Task: estimate the PET-OMAD-S (machine-learned potential) result for L12 LaPd3 in Pm-3m.
Answer: Voigt–Reuss–Hill shear modulus 114.4 GPa, polycrystalline Young's modulus (Hill) 295.3 GPa, single-crystal elastic constant C11 309.7 GPa, single-crystal elastic constant C12 197.5 GPa, single-crystal elastic constant C44 183.7 GPa and ν_H 0.290

Q: What does MACE-MPA-0 (machine-learned potential) give for TaMo2Co8Ni in Pmm2?
A: The Voigt–Reuss–Hill shear modulus is 122.9 GPa, the polycrystalline Young's modulus (Hill) is 313.1 GPa, the ν_H is 0.274, the longitudinal acoustic velocity (polycrystalline average) is 6.104 km/s, the polycrystalline transverse sound velocity is 3.405 km/s and the θ_D^el is 495.9 K.

Task: estimate the PBEsol result for TaNbN2 in P-6m2.
Answer: Voigt–Reuss–Hill shear modulus 242.9 GPa, polycrystalline Young's modulus (Hill) 591.9 GPa, single-crystal elastic constant C11 638.9 GPa, single-crystal elastic constant C12 218.1 GPa, single-crystal elastic constant C13 153.4 GPa and single-crystal elastic constant C33 833.8 GPa

Task: estimate the PBEsol result for cubic ZnS (+1.5% uniaxial strain along [111]).
Answer: Voigt–Reuss–Hill shear modulus 34.58 GPa, polycrystalline Young's modulus (Hill) 90.15 GPa, total energy per atom referenced to zero strain 1.202 meV per atom, ν_H 0.304 and longitudinal acoustic velocity (polycrystalline average) 5.413 km/s
In the lab, unstrained ZnS (F-43m) shows a Young's modulus of 74 GPa (polycrystal, standard CVD). In the lab, unstrained ZnS (cubic, F-43m) shows a shear modulus of 31.5 GPa. In the lab, unstrained ZnS (sphalerite, F-43m) shows a Poisson's ratio of 0.29 (CVD material). In the lab, unstrained ZnS (β, F-43m) shows a longitudinal speed of sound of 5.51 km/s.

Task: estimate the PBEsol result for ZnHgSe2 in P3m1.
Answer: Voigt–Reuss–Hill shear modulus 18.73 GPa, polycrystalline Young's modulus (Hill) 50.53 GPa, single-crystal elastic constant C11 77.07 GPa, single-crystal elastic constant C12 43.99 GPa, single-crystal elastic constant C13 38.94 GPa and single-crystal elastic constant C33 106.2 GPa

Task: estimate the PBEsol result for Sr2SeS in P4/mmm.
Answer: Voigt–Reuss–Hill shear modulus 31.67 GPa, polycrystalline Young's modulus (Hill) 78.14 GPa, max. Γ phonon freq. (computed cell) 184.2 1/cm, energy relative to the composition-weighted average of SrS and SrSe in their Fm-3m forms 14.24 meV per atom, ν_H 0.234 and longitudinal acoustic velocity (polycrystalline average) 4.659 km/s

Task: estimate the PET-OMAD-S (machine-learned potential) result for AlBNP in P3m1.
Answer: Voigt–Reuss–Hill shear modulus 101.2 GPa, polycrystalline Young's modulus (Hill) 252.5 GPa, single-crystal elastic constant C11 333.2 GPa, single-crystal elastic constant C12 90.87 GPa, single-crystal elastic constant C13 66.10 GPa and single-crystal elastic constant C33 384.7 GPa

Q: What does PET-OMAD-S (machine-learned potential) give for C54 TiSi2 in Fddd (at 12 GPa)?
A: The Voigt–Reuss–Hill shear modulus is 120.8 GPa, the polycrystalline Young's modulus (Hill) is 299.6 GPa, the ν_H is 0.240, the longitudinal acoustic velocity (polycrystalline average) is 8.856 km/s, the polycrystalline transverse sound velocity is 5.180 km/s and the θ_D^el is 731.2 K.
In experiments on TiSi2 (Fddd), the longitudinal speed of sound is 8.63 km/s (at room temperature, from the elastic constants, on a single crystal) and the transverse speed of sound is 5.34 km/s (at room temperature, from the elastic constants, on a single crystal). In experiments on TiSi2 (Fddd) at ambient pressure, the shear modulus is 116.9 GPa (single crystal, Hill average of Nakamura's measured elastic constants), the Poisson's ratio is 0.188 (single crystal, Hill average of Nakamura's measured elastic constants) and the Debye temperature is 662 K (single crystal, calorimetric, T^3 term of the specific heat). In experiments on TiSi2 (orthorhombic, Fddd) at ambient pressure, the Young's modulus is 255.6 GPa.

Q: What does PET-MAD-S 1.6 (machine-learned potential) give for HfZrTi6N8 in P2/m?
A: The Voigt–Reuss–Hill shear modulus is 148.3 GPa, the polycrystalline Young's modulus (Hill) is 369.9 GPa, the max. Γ phonon freq. (computed cell) is 562.5 1/cm, the energy relative to the composition-weighted average of ZrTi3N4 and HfTi3N4 in their R-3m forms is -0.397 meV per atom, the ν_H is 0.247 and the longitudinal acoustic velocity (polycrystalline average) is 8.024 km/s.

Q: What does PBEsol give for BeZnSeTe in R3m (-1% biaxial strain in the (0001) plane)?
A: The Voigt–Reuss–Hill shear modulus is 34.88 GPa, the polycrystalline Young's modulus (Hill) is 89.22 GPa, the single-crystal elastic constant C11 is 120.7 GPa, the single-crystal elastic constant C12 is 43.54 GPa and the single-crystal elastic constant C13 is 35.97 GPa.

Q: What does PET-OMAD-S (machine-learned potential) give for TiS in P-6m2?
A: The Voigt–Reuss–Hill shear modulus is 109.8 GPa, the polycrystalline Young's modulus (Hill) is 262.1 GPa, the single-crystal elastic constant C11 is 240.3 GPa, the single-crystal elastic constant C12 is 66.08 GPa, the single-crystal elastic constant C13 is 88.24 GPa and the single-crystal elastic constant C33 is 338.8 GPa.

Q: What does rev-vdW-DF2 give for SiC in P-6m2?
A: The Voigt–Reuss–Hill shear modulus is 61.51 GPa, the polycrystalline Young's modulus (Hill) is 151.5 GPa, the single-crystal elastic constant C11 is 518.1 GPa, the single-crystal elastic constant C12 is 171.0 GPa and the single-crystal elastic constant C13 is 3.73 GPa.
As measured, SiC (hexagonal (α), P63mc) has a shear modulus of 168.3 GPa (293 K). As measured, SiC (α, P63mc) has a Young's modulus of 414 GPa (ceramic).